{"formula": "HfGeO4", "sg": "I41/a", "experimental value": "bulk modulus = 242 GPa (high-pressure angle-dispersive powder X-ray diffraction)", "xc": "r2SCANh", "K_0 [GPa]": 245}
{"formula": "LaCrO3", "sg": "Pm-3m, no. 221", "experimental value": "LaCrO3 (Pnma): bulk modulus = 188 GPa (high-pressure neutron powder diffraction at room temperature)", "xc": "r2SCAN+U", "K_0 [GPa]": 202}
{"formula": "Li3Y2ScS3Te3", "sg": "P31m, no. 157", "xc": "PET-MAD-S 1.6 (machine-learned potential)", "K_0 [GPa]": 41}
{"formula": "zincblende CrN", "experimental value": "CrN (Pnma): bulk modulus = 243 GPa (zero-pressure modulus from compression)", "xc": "DFT (r2SCAN)", "K_0 [GPa]": 222}
{"formula": "VAu3", "sg": "Pm-3m, no. 221", "case": "in the VPt3 lattice", "xc": "DFT (LDA)", "K_0 [GPa]": 339}
{"formula": "fcc Al", "experimental value": "bulk modulus = 70 GPa (approximate)", "xc": "B3LYP", "K_0 [GPa]": 68}
{"formula": "tetragonal Cu2S", "xc": "DFT (r2SCAN)", "K_0 [GPa]": 103}
{"formula": "BaV4O8", "sg": "C2/m", "xc": "r2SCAN+U", "K_0 [GPa]": 79}
{"formula": "Ba2ZrF8", "sg": "Pnma, no. 62", "xc": "DFT (r2SCAN)", "K_0 [GPa]": 56}
{"formula": "CdV2O6", "sg": "Amm2, no. 38", "xc": "DFT (PBEsol)", "K_0 [GPa]": 60}
{"formula": "Lu3HfCu4Sn4", "sg": "P-43m", "xc": "DFT (r2SCAN)", "K_0 [GPa]": 97}
{"formula": "LiScS2", "sg": "P3m1, no. 156", "xc": "r2SCAN+rVV10", "K_0 [GPa]": 57}
{"formula": "Ba3Pd2Al9", "sg": "Immm, no. 71", "xc": "DFT (r2SCAN)", "K_0 [GPa]": 54}
{"formula": "CoPd6Ag", "sg": "P4/mmm, no. 123", "xc": "DFT (r2SCAN)", "K_0 [GPa]": 166}
{"formula": "Ba2LaWO6", "sg": "C2/m", "xc": "r2SCAN+U", "K_0 [GPa]": 131}
{"formula": "BiRuO4", "sg": "Cmcm, no. 63", "xc": "DFT (r2SCAN)", "K_0 [GPa]": 136}
{"formula": "RbFe2Se3", "sg": "Cmcm, no. 63", "xc": "r2SCAN+rVV10", "K_0 [GPa]": 23}
{"formula": "Cu2GaAlSe2S2", "sg": "C2, no. 5", "xc": "DFT (r2SCAN)", "K_0 [GPa]": 78}
{"formula": "pyrite PtP2", "xc": "DFT (r2SCAN)", "K_0 [GPa]": 192}
{"formula": "MgBe2P2", "sg": "P-3m1, no. 164", "xc": "r2SCAN+rVV10", "K_0 [GPa]": 95}
{"formula": "TiNbAs", "sg": "Pnma", "xc": "DFT (r2SCAN)", "K_0 [GPa]": 174}
{"formula": "Ni5CuSi4", "sg": "P4/mmm, no. 123", "xc": "MACE-MPA-0 (machine-learned potential)", "K_0 [GPa]": 169}
{"formula": "Y2Ti3O9", "sg": "Pmc2_1, no. 26", "xc": "DFT (r2SCAN)", "K_0 [GPa]": 170}
{"formula": "FeIr2", "sg": "P-3m1, no. 164", "xc": "DFT (r2SCAN)", "K_0 [GPa]": 284}
{"formula": "Sr7Y6SF30", "sg": "R-3", "xc": "DFT (r2SCAN)", "K_0 [GPa]": 94}
{"formula": "Ta7Ru", "sg": "Im-3m, no. 229", "xc": "DFT (PBEsol)", "K_0 [GPa]": 220}
{"formula": "Mo3AlC", "sg": "Cmcm", "xc": "DFT (r2SCAN)", "K_0 [GPa]": 216}
{"formula": "Mo3Co3Ru2", "sg": "Pmm2, no. 25", "xc": "DFT (r2SCAN)", "remark": "doubtful", "K_0 [GPa]": 241}
{"formula": "ScGa2Al", "sg": "P4/mmm", "xc": "DFT (r2SCAN)", "K_0 [GPa]": 87}
{"formula": "ScRuPdZn", "sg": "Pmmm, no. 47", "xc": "DFT (r2SCAN)", "K_0 [GPa]": 158}
{"formula": "antiperovskite La3SnC", "xc": "DFT (r2SCAN)", "K_0 [GPa]": 66}
{"formula": "Ba2Au4Ge3Si", "sg": "P-4m2, no. 115", "xc": "DFT (r2SCAN)", "K_0 [GPa]": 76}